| compound | symmetry | system | method | remark | result | measured |
|---|---|---|---|---|---|---|
| ThBiSb | Pnma | - | r2SCAN | - | volume 31.2 Å³ per atom | - |
| antiperovskite potassium auride oxide | - | - | DD-r²SCANH with spin-orbit coupling | - | excess of the least direct gap over the band gap by DD-r2SCANH 0.07 eV | - |
| LiH₂OCl | #63 | under biaxial strain of +1.5% in the (100) plane | WC | - | mean electron mass 0.46 electron masses | - |
| ZnBaAsH | #164 | - | HSE06+D3 | - | net moment 0.00 μB per atom | - |
| Be₂IrB₂ | #129 | - | r2SCAN | - | energy of formation 0.20 eV per atom | - |
| Ni₃Co₂Ca | #191 | - | r2SCAN | - | density 6.71 g/cm³; cohesive energy 4.19 eV/atom; states at Fermi level 1.376 per eV per atom | - |
| rocksalt lead monotelluride | #225 | - | PBE | - | volume 35.9 Å³ per atom | volume 33.36 Å³/atom (120 K, diffraction) |
| thallium monofluoride | #129 | - | vdW-DF-cx | - | volume 20.9 Å³ per atom | volume 21.91 Å³/atom (diffraction) |
| marcasite-type FeSe2 | Pnnm | -2% uniaxial strain along [001] | PET-OMat-S (machine-learned potential) | - | energy relative to the unstrained cell 4.414 meV/atom; uniaxial stress, positive in tension -4.253 GPa | - |
| NbVFe2Sb2 | P-4m2 | - | PBEsol | - | density 8.441 g/cm³; mean distance to the nearest neighbour 2.511 Å; mean distance from Nb to its 4 nearest neighbours 2.534 Å; mean distance from V to its 4 nearest neighbours 2.500 Å | - |
| ordered LuW₀.₅Mo₀.₅N₃ | #7 | - | r²SCAN+rVV10 | without LO-TO splitting | top optical phonon 947 cm⁻¹ | - |
| Pt₅TaSi | #123 | - | r2SCAN | - | volume 15.5 Å³ per atom | - |